Calculated properties

CaIn<sub>2</sub>Bi<sub>5</sub> (I4/mmm, No. 139) / r2SCAN+rVV10 / heat of formation: -0.2 eV atom⁻¹
B<sub>4</sub>NP<sub>2</sub>Sb (P3m1, No. 156) / RPA@r2SCAN / heat of formation: 0.1 eV atom⁻¹
Mg4Zr4Pd3AuIn4 (P-43m) / GGA-PBEsol / heat of formation: -0.4 eV atom⁻¹
VFe<sub>3</sub>Si<sub>2</sub> (P-3m1, No. 164) / r²SCAN / heat of formation: -0.3 eV atom⁻¹
Ba<sub>3</sub>Mn<sub>2</sub>HfO<sub>9</sub> (P6<sub>3</sub>/mmc, No. 194) / r2SCAN+U / heat of formation: -3.0 eV atom⁻¹
Ti<sub>3</sub>NbSn<sub>2</sub> (P-3m1, No. 164) / r²SCAN / heat of formation: -0.4 eV atom⁻¹
HfTaNiP (P2<sub>1</sub>/m, No. 11) / r²SCAN / heat of formation: -0.9 eV atom⁻¹
Nb<sub>4</sub>GeB (P4/mcc, No. 124) / r²SCAN / heat of formation: -0.5 eV atom⁻¹
GaS<sub>2</sub> (P-1, No. 2) / BEEF-vdW / heat of formation: -0.5 eV atom⁻¹
Y3FeGa3Ge2 (P-62m) / r²SCAN / heat of formation: -0.7 eV atom⁻¹
Co<sub>2</sub>Ni<sub>3</sub>Pt<sub>3</sub>Al<sub>4</sub> (Pm, No. 6), 1/1 superlattice / PET-OMat-S (machine-learned potential) / heat of formation: -0.5 eV atom⁻¹
Cs2ZnI3Cl (Immm) / GGA-PBEsol / heat of formation: -1.4 eV atom⁻¹
SnH<sub>2</sub>F<sub>2</sub> (C2/c, No. 15) / LDA (remark: doubtful: it includes the strain energy of another functional's geometry) / heat of formation: -1.4 eV atom⁻¹
Ti<sub>2</sub>TaPd<sub>3</sub>Ge<sub>3</sub> (Amm2, No. 38) / HSE / heat of formation: -0.7 eV atom⁻¹
Rb2HfI2Cl4 (I4/mmm) / r2SCAN+rVV10 / heat of formation: -2.0 eV atom⁻¹
La<sub>5</sub>S<sub>8</sub> (I-4, No. 82) / r2SCAN+rVV10 / heat of formation: -2.3 eV atom⁻¹
SrY<sub>2</sub>H<sub>8</sub> (P4/mmm, No. 123) / GGA-PBEsol / heat of formation: -0.4 eV atom⁻¹
ScFe (C2/m) / r²SCAN / heat of formation: -0.1 eV atom⁻¹
CdGa<sub>4</sub>As<sub>4</sub>Te (R3m, No. 160) / GGA-PBEsol / heat of formation: -0.3 eV atom⁻¹
Cs2PbBr2F2 (I4/mmm) / r2SCAN+rVV10 / heat of formation: -2.2 eV atom⁻¹
Mg<sub>3</sub>HgSn<sub>2</sub>Se<sub>8</sub> (C2/m, No. 12) / r2SCAN+rVV10 / heat of formation: -0.8 eV atom⁻¹
L12 SnNi3 (Pm-3m) / GGA-PBEsol / heat of formation: -0.2 eV atom⁻¹ [expt.: SnNi3 (P63/mmc): formation enthalpy = -93.8 kJ/mol]
3R-CaGe<sub>2</sub> (R-3m, No. 166) / rev-vdW-DF2 / heat of formation: -0.5 eV atom⁻¹
Nb<sub>2</sub>Si (P-62m, No. 189) / HSE / heat of formation: -0.6 eV atom⁻¹